Q: What does r²SCAN+rVV10 give for In2ZrSe3 (P21/m)?
A: The exfoliation energy is 29.7 meV/Å², the exfoliation energy is 89 meV/atom, the layer ionisation energy is 4.85 eV, the layer electron affinity is 3.88 eV and the layer thickness between outermost nuclei is 8.68 Å.

Q: What does r²SCAN with spin–orbit coupling give for Hf3Cr2Mn7 (R-3m)?
A: The orbital moments (spins along [0.50 1 −0.21], Cr) is -0.038 μB and the orbital moments (spins along a, Cr) is -0.032 μB.

Task: estimate the r²SCAN+rVV10 result for LaPoI (Pmmn).
Answer: calculated least direct gap 1.97 eV and calculated band gap with spin-orbit coupling 1.33 eV

Q: What does GW (G0W0@r²SCAN) give for gamma-Sr2GeSe4 (start: r²SCAN)?
A: The calculated band gap is 3.33 eV.
When it is measured, the band gap is 2.0 eV (optical).

Q: What does r²SCAN+rVV10 give for amorphous C-H (9 at.% H, balance C, ρ = 2.771 g/cm³) (remark: a learned potential made the glass)?
A: The Young's modulus is 497.100 GPa, the mean coordination is 3.454, the mean bond length is 1.492 Å, the formation energy is 0.523 eV/atom and the pressure is 10.651 GPa.

Task: estimate the r²SCAN with spin–orbit coupling result for MgPTe3 (R-3).
Answer: valence spin splitting 0.00 meV, valence spin splitting coefficient α 0.00 eV Å, conduction spin splitting 0.00 meV and conduction spin splitting coefficient α 0.00 eV Å

Q: What does PBEsol give for BaCu2GaS4 (I-42m)?
A: The energy of formation is -0.85 eV/atom.

Q: What does r2SCAN give for BaZn4Sn3 (P4/mmm)?
A: The field gradient Vzz (Ba) is 0.99 ×10²¹ V/m², the field gradient's asymmetry (Ba) is 0.00, the quadrupole coupling size (Ba) is 5.62 MHz, the highest NQR line (Ba) is 2.81 MHz, the field gradient Vzz (Zn) is -2.15 ×10²¹ V/m² and the field gradient's asymmetry (Zn) is 0.53.

Task: estimate the r2SCAN result for the (310) facet of Fe8Ni (I4/mmm).
Answer: surface energy 2.57 J/m2

Q: What does r²SCAN+rVV10 give for La5Si2Sb2 (Cmce)?
A: The net moment is 0.23 μB/atom.

Task: estimate the r2SCAN result for Zr3CuGa3 (C2/m).
Answer: volume 18.0 Å³/atom

Task: estimate the r2SCAN result for Ta3MoGeP3 (Amm2).
Answer: density 10.53 g/cm³, mean distance to the nearest neighbour 2.517 Å, lattice constant a 3.331 Å, lattice constant b 6.624 Å, lattice constant c 11.49 Å and mean distance from the Ge site to its 6 nearest neighbours 2.582 Å

Task: estimate the LDA (VWN) result for AgYAl4 (Immm) (on the lattice of MgYAl4).
Answer: density of states within about 0.2 eV of the Fermi level 0.436 states/eV per atom

Task: estimate the r²SCAN+rVV10 shifted to the HSE06 gap result for C12H8Cl2N4Ni (P21/c).
Answer: refractive index at long wavelengths 1.80, electronic permittivity 3.24, refractive index at 589 nm 1.85, birefringence at long wavelengths 0.346, birefringence at 589 nm 0.384 and Abbe number 22

Task: estimate the DD-RSH-CAM result for a Li dopant on a Mg site (Li(Mg)) in magnesium monoxide (remark: further charges may be stable).
Answer: transition level above valence band (0/-1) 1.91 eV and transition level below conduction band (0/-1) 6.66 eV
As measured, MgO (Fm-3m) has a defect level above the valence band of 0.6 eV (for Li, acceptor on Mg site, hole release energy).

Task: estimate the r2SCAN result for SrAu2Al4 (Pnma).
Answer: mean Bader basin volume (Sr) 19.4 Å³, mean Bader basin volume (Au) 36.6 Å³ and mean Bader basin volume (Al) 11.8 Å³

Task: estimate the r2SCAN result for NaCuPaS3 (Cmcm).
Answer: hole mass (along a) 26 m_e

Task: estimate the r²SCAN+U result for Fe4OF7 (Cm).
Answer: volume 12.0 Å³/atom

Q: What does r²SCAN+rVV10 give for FeNbTe4 (Pmn21)?
A: The sizes of spin moments (with spin-orbit coupling, Nb) is 0.29 μB and the net spin moment (with spin-orbit coupling) is 1.11 μB per formula unit.

Q: What does r2SCAN give for the (110) facet of Heusler UNi2In (4.5 Å film) (remark: doubtful: the reference from which the result counts may be unsound)?
A: The surface energy is 0.90 J/m2.

Task: estimate the r²SCAN+rVV10 shifted to the HSE06 gap result for CsGaSb2 (C2/c).
Answer: calculated onset above band gap 0.27 eV, onset of direct absorption at 10 per μm 1.80 eV, direct absorption at 589 nm 8.3 per μm and efficiency of an ideal solar cell 0.5 μm thick by direct absorption 19.2 %

Task: estimate the r2SCAN result for UMo13P9 (P-6m2).
Answer: plasma frequency 2.23 eV, rms Fermi velocity 2.56 ×10⁵ m/s, resistivity times mean free path 27.6 ×10⁻¹⁶ Ω m², lowest plasma frequency 1.69 eV, highest plasma frequency 3.03 eV and resistivity times mean free path along best axis 14.9 ×10⁻¹⁶ Ω m²

Q: What does r²SCAN with spin–orbit coupling give for HoAuGe (P63mc) (remark: The undoped crystal's own electrons and holes change the coefficient by 10 μV/K or more up to 10²⁰ per cm³ at 300 K, up to 10²⁰ at 600 K and up to 10²⁰ at 900 K, and the second set's often at heavier doping and lower temperature too. Those values, of which some even have their sign reversed, hang on the overlap, and on giving electrons and holes the same relaxation time. r2SCAN can close a real gap. In the DFT code and without spin-orbit coupling, HSE06 gives these bands no gap)?
A: The undoped conductivity over relaxation time (a, 300 K) is 32 ×10¹⁸ per Ω m s, the undoped conductivity over relaxation time (a, 600 K) is 38 ×10¹⁸ per Ω m s, the undoped conductivity over relaxation time (a, 900 K) is 44 ×10¹⁸ per Ω m s, the undoped conductivity over relaxation time (c, 300 K) is 12 ×10¹⁸ per Ω m s, the undoped conductivity over relaxation time (c, 600 K) is 15 ×10¹⁸ per Ω m s and the undoped conductivity over relaxation time (c, 900 K) is 20 ×10¹⁸ per Ω m s.

Q: What does r²SCAN with spin–orbit coupling give for RaZn2Si2O7 (Cmcm)?
A: The valence spin splitting is 0.00 meV, the valence spin splitting coefficient α is 0.00 eV Å, the conduction spin splitting is 0.00 meV and the conduction spin splitting coefficient α is 0.00 eV Å.